According to PET-OMat-S (machine-learned potential), MoP (molybdenum phosphide) [#194] has a volume of 14.5 Å³ per atom. In the lab, MoP (P-6m2) shows a volume of 14.35 Å³/atom (diffraction).

At the r²SCAN+rVV10 level, Ce2Th2Te7 [#8] shows a volume of 32.7 Å³ per atom.

According to r²SCAN+rVV10, AgOs2F12 [P-1] has a volume of 13.8 Å³ per atom.

According to PET-MAD-S 1.6 (machine-learned potential), ordered Ti4Sn0.5Ge0.5N2O [#44] (ε_biax = -3.6% in the (001) plane) has a volume of 11.1 Å³ per atom.